Calculations on tetraindium triselenide in Pnnm (temperature: 600, bands: hse06, carriers: holes, doping: 19) with phonons at Γ and the response to a field (r2SCAN) yield a static relative permittivity supplied to AMSET of 25.8 and a ħω_po of 15 meV.

With DFT-LDA, we obtain for Au_{Mg} in MgHfN2 in I4_1/amd (1/8 substitution) (remark: doubtful: it includes the strain energy of another functional's geometry) a ΔE_sub of 5.49 eV.

With DFT (PBEsol), we obtain for lithium phosphate in I-42m a c33 of 107.3 GPa, a c44 of 63.03 GPa, a polycrystalline Poisson's ratio ν (Hill average) of 0.256, a v_L (polycrystal) of 7.335 km s⁻¹, a polycrystalline transverse sound velocity of 4.202 km s⁻¹ and a θ_D from the mean sound velocity of 653.4 K.

With r2SCAN+rVV10, we obtain for Mg3AsP in P3m1 a D_calc of 2.95 g/cm³ and a crystal binding energy relative to isolated atoms of 3.18 eV per atom.

With DFT (r2SCAN), we obtain for NiCo4S8 in F-43m a one-dimensional rms displacement of Ni atoms at 298 K of 0.076 Å, a one-dimensional rms displacement of Co atoms at 298 K of 0.080 Å and a one-dimensional rms displacement of S atoms at 298 K of 0.082 Å.

With DFT (r2SCAN), we obtain for Mg3ZrNi8 in R3m (remark: metallic, and in good metals electrons carry most of the heat) a ratio of bulk to shear moduli (K/G) of 2.08, a longitudinal speed of sound of 6.05 km s⁻¹, a transverse elastic wave velocity v_t of 3.28 km s⁻¹, an average acoustic velocity of 3.66 km s⁻¹, a Debye temperature (Θ_D) of 463 K and a glass limit of κ_lat of 1.3 W/(m·K).

With r2SCAN+rVV10 with HSE06 band edges, we obtain for Sr3Ti2O7(001) on SrS2(100), coincidence cell 2 a band offset VBM(Sr3Ti2O7) − VBM(SrS2) of -1.88 eV and a band offset CBM(Sr3Ti2O7) − CBM(SrS2) of -0.807 eV.

With DFT (r2SCAN), we obtain for La2Co3As4 in P-4m2 (remark: metallic, and in good metals electrons carry most of the heat) a ratio of bulk to shear moduli (K/G) of 1.62, a longitudinal speed of sound of 5.06 km s⁻¹, a transverse elastic wave velocity v_t of 2.94 km s⁻¹, an average acoustic velocity of 3.27 km s⁻¹, a Debye temperature (Θ_D) of 367 K and a glass limit of κ_lat of 0.87 W/(m·K).

With r2SCAN+rVV10, we obtain for Zn2GaCr3Te8 in R-3m (calculated at 600 K) a phonon frequency below which 50% of the heat is carried for a grain size of 100 nm of 41 cm-1 and a phonon frequency below which 90% of the heat is carried for a grain size of 100 nm of 90 cm-1.

With r2SCAN+rVV10, we obtain for Pm-3m ZrIr3(111) on P63/mmc Hf3Al3C5(0001) a work of separation of 4.17 J m⁻², a d_min (film–substrate) of 2.48 Å and a ΔΦ (ZrIr3 relative to Hf3Al3C5) of 1.42 eV.

Calculations on Cl_{O} in tetragonal perovskite lead titanate (1b (0.5, 0.5, 0.84)) with r2SCAN with HSE06 band edges (remark: further charges may be stable) yield a ZPL position for hole capture by a center of charge 0 of 2.60 eV, a Franck–Condon shift for hole capture at charge 0 of 0.68 eV, a mean phonon energy ħω for hole capture at q = 0 of 84 meV, a lower bound to the Huang-Rhys S factor for hole capture at a centre in charge state 0 of 8.1, a classical hole capture barrier from the configuration coordinate diagram (initial charge 0) of 1.34 eV and an emission peak energy for radiative hole capture in charge state 0 of 1.91 eV.

With DFT (r2SCAN), we obtain for Zr2S3 in P-31c a plasma energy ħω_p of 2.86 eV, an RMS Fermi velocity of 4.06 ×10⁵ m/s, a ρ_0 × λ of 25.0 ×10⁻¹⁶ Ω m², a minimum plasma energy ħω_p of 1.48 eV, a maximum plasma frequency of 3.34 eV and a resistivity–mean free path product along the best axis of 18.5 ×10⁻¹⁶ Ω m².

Calculations on Rb2MoOCl5 in I4mm ((110) in-plane biaxial strain of +1%) with DD-r2SCANH yield a calculated E_gap of 4.65 eV.

With DFT (r2SCAN), we obtain for Hf3ZrNb8 in R3m a Hf 5d contribution to N(E_F) in states per eV per Hf atom of 2.15, a Zr 4d contribution to N(E_F) in states per eV per Zr atom of 2.14 and a Nb 4d contribution to N(E_F) in states per eV per Nb atom of 1.38.

Calculations on Mn on Si's site in Si5O(PO4)6 in R-3 (site 6c at 0 0 0.43) with r2SCAN with HSE06 band edges (remark: further charges may be stable) yield a (-1/0) charge transition level above the VBM of 2.63 eV, a (-1/0) charge transition level below the CBM of 5.22 eV, a (-2/-1) charge transition level above the VBM of 4.55 eV and a (-2/-1) charge transition level below the CBM of 3.29 eV.

With r2SCAN+rVV10, we obtain for Sn(SH)I in C2/m a 5s-projected electron count per Sn site in the occupied bands of 1.9, a centroid of the occupied Sn 5s PDOS (E_VBM = 0) of -5.18 eV, a 5p-projected electron count per Sn site in the occupied bands of 1.6, a 1s-projected electron count per H site in the occupied bands of 0.5, a centroid of the occupied H 1s PDOS (E_VBM = 0) of -5.24 eV and a 3p-projected electron count per S site in the occupied bands of 4.5.

Calculations on WCu2Al in P4/mmm with DFT (PBEsol) yield a cell volume per atom of 13.0 Å3/atom.

With hybrid DFT (HSE06), we obtain for chlorine trifluoride in Pnma a calculated smallest valence-to-conduction band separation at the same k-point of 4.94 eV.

Calculations on Rh4PdPt5 in P4/mmm with DFT (r2SCAN) yield a ⟨μ_spin(Pd)⟩ including induced moments of 0.27 Bohr magnetons.

Calculations on Cd4Hg2SeTe5 in Cm with Stillinger-Weber (force field) yield a bulk modulus of 44 GPa.

With B1WC, we obtain for Ga2AlN3 in P3m1 (20 GPa) a calculated E_gap of 4.16 eV. Experiment gives Ga2AlN3 (alloy, P63mc) a band gap of 4.09 eV (film, photoluminescence peak).

Calculations on Vac_{Mo} in magnesium telluromolybdate in P2_12_12 with r2SCAN+rVV10 with HSE06 band edges yield a number of singly occupied orbitals in the +2 charge state of 2, a number of singly occupied orbitals in the +1 charge state of 1, a number of singly occupied orbitals in the 0 charge state of 0.00, a number of singly occupied orbitals in the -2 charge state of 2 and a number of singly occupied orbitals in the -6 charge state of 0.00.

With DFT (r2SCAN), we obtain for Ca3Rh3Zn in Cmcm a width of the hyperbolic region of 0.00 eV and an absorptive part ε_2 of the interband dielectric function averaged from 800 to 2500 nm of 31.

With r2SCAN with HSE06 band edges, we obtain for N_{O} in molybdenum trioxide in Pna2_1 (under growth conditions most conducive to the defect, on the 4a site at (0.2, 0.29, 0.46)) an energy of formation for net charge +2 with the electron chemical potential at the VBM of 0.38 eV, an energy of formation for net charge 0 with the electron chemical potential at the VBM of 4.47 eV and an energy of formation for net charge -1 with the electron chemical potential at the VBM of 5.92 eV.

Calculations on Y2CoGe2 in C2/m with r2SCAN + SOC yield an orbital magnetic moment of cobalt with spins along the b axis of 0.067 Bohr magnetons.

Calculations on AgHgSbSe2 in P21/m with r2SCAN+rVV10 yield an effective mass of electrons along the crystallographic b axis of 0.12 m0, a m_e* (⊥ ab) of 1.0 m0 and an electron effective mass m_e* along the a direction of 2.1 m0.

With DFT (r2SCAN), we obtain for Zr4PdGa in I422 a shear modulus of 16.8 GPa, an elastic modulus (E) of 48.2 GPa, a Poisson coefficient of 0.43, a D_calc of 7.41 g/cm³, a bulk modulus of 119 GPa and a universal anisotropy index A^U of 14.

With r2SCAN+rVV10, we obtain for KHgAlBr4 in Imma a main component V_zz of the EFG tensor at K of 1.34 ×10²¹ V/m², a potassium electric field gradient (EFG) asymmetry parameter of 0.86, a magnitude of e²qQ/h at the K site of 1.96 MHz, a position of the highest-frequency peak in the potassium NQR spectrum of 1.09 MHz, a main component V_zz of the EFG tensor at Al of -1.04 ×10²¹ V/m² and an aluminum electric field gradient (EFG) asymmetry parameter of 0.43.

Calculations on MnBO3 in C2/c (at 600 K) with r2SCAN+U yield a phonon frequency below which 50% of the heat is carried for a grain size of 100 nm of 150 cm-1 and a phonon frequency below which 90% of the heat is carried for a grain size of 100 nm of 329 cm-1.

Calculations on Fe on Zr's site in tetragonal SrZrO3 in I4/mcm with hybrid DFT (HSE06) (remark: The perfect crystal gains by a distortion that a defect or a carrier set off in another calculation, so it is probably unstable at 0 K, and these numbers are for the undistorted form) yield a (-1/0) charge transition level above the VBM of 1.24 eV, a (-1/0) charge transition level below the CBM of 3.98 eV, a (-2/-1) charge transition level above the VBM of 3.70 eV and a (-2/-1) charge transition level below the CBM of 1.53 eV.

With DFT (r2SCAN), we obtain for Mg4NiZn3 in P4/mmm a calculated E_gap of 0.00 eV.

With DFT (r2SCAN), we obtain for Sr8AgZn2 in C2/m an elastic tensor component C11 of 23.2 GPa, an elastic tensor component C12 of 12.1 GPa, an elastic tensor component C13 of 13.0 GPa, an elastic tensor component C22 of 27.2 GPa, an elastic tensor component C23 of 13.1 GPa and an elastic tensor component C33 of 28.0 GPa.